Simulation summary

Q: What does DFT-r2SCAN give for TaNi5 (#65)?
A: The lowest zone-center optical phonon frequency (negative if imaginary) is 150.4 cm⁻¹.

Q: What does r²SCAN with the gap of HSE06, with independent particles give for Ag2GaBSe4 (#82)?
A: The thin-film extinction coefficient (k) at λ = 248 nm is 1.39 and the film refractive index at 248 nm is 2.88.

Task: estimate the HSE06 + SOC result for holes in 3C-SiC (F-43m).
Answer: highest power factor normalised by the relaxation time at 300 K 31 ×10¹⁰ W/(m K² s), highest power factor normalised by the relaxation time at 600 K 75 ×10¹⁰ W/(m K² s) and highest power factor normalised by the relaxation time at 900 K 120 ×10¹⁰ W/(m K² s)

Q: What does DFT-r2SCAN give for CaCuO2 (#12)?
A: The E(VB) − E(VB−1) in the spin channel of the valence-band maximum is 0.54 eV.

Task: estimate the r²SCAN+rVV10 shifted to the HSE06 gap result for SnTc2F8 (#12).
Answer: direct optical absorption onset E_onset at 1 μm⁻¹ 3.20 eV, calculated energy difference ΔE (absorption onset minus band gap) 0.05 eV, direct optical absorption onset E_onset at 10 μm⁻¹ 3.32 eV, direct-transition absorption coefficient α(589 nm) 0.00 per μm and ideal solar conversion efficiency of a 0.5 micron thick PV cell without phonon-assisted absorption 2.8 %

Task: estimate the r²SCAN+U result for Ti3Sn8TaO16 (#21).
Answer: ρ_calc 5.74 g/cm3

Task: estimate the DFT-HSE06 result for La on Hf's site next to Sr on Hf's site in monoclinic HfO2 (P21/c).
Answer: metastable (−2/−3) triple acceptor level above the valence band 1.34 eV and metastable (−2/−3) triple acceptor level below the conduction band 4.35 eV

Q: What does DFT-r2SCAN give for ordered Ge2.5Si0.5N4 (#216) (+1.5% biaxial strain in the (111) plane) (remark: without LO-TO splitting)?
A: The highest-frequency Γ mode without LO–TO splitting is 850 cm⁻¹.

Q: What does DFT-r2SCAN give for Zr5BSb3 (#193)?
A: The ρλ figure of merit along the worst transport axis is 40.3 ×10⁻¹⁶ Ω m².

Q: What does optB88-vdW give for a neutral Br monovacancy in FeOBr (#13) (24-atom cell) (remark: doubtful)?
A: The net spin magnetization integrated over the cell is 0.015 μB and the maximum atom-resolved spin moment is 3.672 μB.

Task: estimate the DFT-r2SCAN result for Sr2ScTaO6 (#225).
Answer: shear modulus of elasticity 104 GPa, Young modulus 259 GPa, Poisson's ratio σ 0.24, ρ_calc 6.23 g/cm3, bulk modulus (K) 169 GPa and A^U 0.14

Task: estimate the r²SCAN+U result for BiMnO4 (#13).
Answer: m_e* 1.50 mₑ

Q: What does PBEsol+D3(BJ) give for Cs3K2AuSb2 (R-3m) (+1.2% biaxial strain in the (0001) plane)?
A: The calculated band-gap energy is 0.9 eV.

Q: What does DFT-r2SCAN give for NaBaPt2Pb4 (Amm2)?
A: The EFG V_zz (Na) is -0.79 ×10²¹ V/m², the (V_xx − V_yy)/V_zz at the Na site is 0.53, the size of the Na NMR quadrupolar coupling C_Q is 2.00 MHz, the highest ν_NQR(Na) is 1.04 MHz, the EFG V_zz (Ba) is -9.80 ×10²¹ V/m² and the (V_xx − V_yy)/V_zz at the Ba site is 0.70.

Task: estimate the r²SCAN+rVV10 result for YPSe4 (#2).
Answer: B_0 21 GPa

Task: estimate the PET-MAD-S 1.6 (machine-learned potential) result for spinel Sn3N4.
Answer: B_0 187 GPa
Measurements on Sn3N4 (Fd-3m) find a bulk modulus of 158 GPa (powder, high-pressure X-ray diffraction in argon).

Q: What does DFT-HSE06 give for 1T-ZrS2 (#164)?
A: The ε_inf is 7.35, the refractive index is 2.71, the birefringence Δn is 0.751, the R (below E_g) is 0.212 and the optical polarizability is 11.1 Å³ per formula unit.
Experimentally, it has an electronic permittivity of 9.23 (CdI2 type, in the basal plane, 298 K, infrared reflectance) and a refractive index of 3.14 (at 589 nm, middle principal value).

Q: What does HSE06 + SOC give for electrons in Ca2PO3N (Pnma)?
A: The highest power factor normalised by the relaxation time at 300 K is 4.8 ×10¹⁰ W/(m K² s), the highest power factor normalised by the relaxation time at 600 K is 13 ×10¹⁰ W/(m K² s) and the highest power factor normalised by the relaxation time at 900 K is 23 ×10¹⁰ W/(m K² s).

Task: estimate the DFT-r2SCAN result for Sc3Au2In (#164).
Answer: absorption cross section per unit volume of a small sphere in water from 400 to 700 nm 18 μm²/μm³ and absorption cross section per unit volume of a small sphere in water from 700 to 1350 nm 6.5 μm²/μm³

Q: What does r²SCAN+rVV10 give for K2Na2Sn3S8 (#15)?
A: The mean Bader charge on potassium atoms is 0.83 e, the mean Bader charge on sodium atoms is 0.86 e, the mean Bader charge on tin atoms is 1.63 e and the mean Bader charge on sulfur atoms is -1.03 e.

Q: What does DFT-r2SCAN give for Ca3Zn2Sn3 (Cmcm)?
A: The EFG V_zz (Zn) is -1.43 ×10²¹ V/m², the (V_xx − V_yy)/V_zz at the Zn site is 0.26, the size of the Zn NMR quadrupolar coupling C_Q is 4.22 MHz and the highest ν_NQR(Zn) is 1.25 MHz.

Q: What does r²SCAN+rVV10 give for KTe2F9 (#2)?
A: The E above hull is 0.0 meV atom⁻¹, the cohesive energy of the solid is 3.63 eV atom⁻¹, the ρ_calc is 4.21 g/cm3 and the ΔH_f (incl. SOC) is -2.464 eV atom⁻¹.

Q: What does r²SCAN+rVV10 with HSE06 band edges give for O-site Cl in AgVO3·H2O (#62) (site 4c at 0.2 0.25 0.23) (remark: further charges may be stable)?
A: The no-phonon line energy for hole trapping by the defect in charge state 0 is 1.85 eV, the E_rel (h⁺ capture at q = 0) is 0.60 eV, the average phonon energy for hole capture in charge state 0 is 107 meV, the luminescence band maximum for radiative capture of a hole by the defect with charge 0 is 1.25 eV and the emission linewidth at 300 K for hole capture by the 0 charge state is 0.61 eV.

Task: estimate the DFT-HSE06 result for Cu3NbTe3S (#160).
Answer: ε_inf 7.79, refractive index 2.79, birefringence Δn 0.175, R (below E_g) 0.223 and optical polarizability 32.3 Å³ per formula unit

Q: What does DFT-HSE06 give for Zn on Ga's site next to a vacancy of In in InGaZnO4 (P2/m) (an ordered alloy) (remark: Zn_Ga–v_In(0) can rearrange into a lower defect; the host may rearrange around Zn_Ga–v_In(0); Zn_Ga–v_In can rearrange into a lower defect; the host may rearrange around v_In(0))?
A: The association energy (positive means attraction) for (Zn_Ga–V_In)× from Zn_Ga× + V_In× is 0.70 eV.

Task: estimate the DFT-PBEsol result for Li2GaAlSe4 (#121).
Answer: lowest zone-center optical phonon frequency (negative if imaginary) 76.70 cm⁻¹, mean electronic dielectric constant ε_∞ 5.615 and long-wavelength refractive index n_∞ averaged over polarisation directions 2.370

Task: estimate the PBEsol+U result for AlWO4 (#65).
Answer: wavenumber of the highest-lying longitudinal polar phonon 855 cm⁻¹

Q: What does PET-MAD-S 1.6 (machine-learned potential) give for In2Ga3BSb6 (Pmm2)?
A: The θ_D^el is 244.2 K.

Q: What does DFT-HSE06 give for FeGeO2 (#129) (on the lattice of SnGeO2)?
A: The net magnetic moment μ is 1.0 μB/atom.

Task: estimate the r²SCAN+rVV10 with HSE06 band edges result for Te on Cd's site in Mg3CdTe4 (P-43m).
Answer: (−1/−2) double acceptor level above the valence band 1.97 eV and (−1/−2) double acceptor level below the conduction band 0.79 eV

Task: estimate the DFT-r2SCAN result for CaAl12O19 (#186).
Answer: elastic tensor component C11 417 GPa, elastic tensor component C12 185 GPa, elastic tensor component C13 102 GPa, elastic tensor component C33 275 GPa and elastic tensor component C44 107 GPa

Task: estimate the DFT-r2SCAN result for CaNi4As3 (#123).
Answer: atomic volume 15 Å³/atom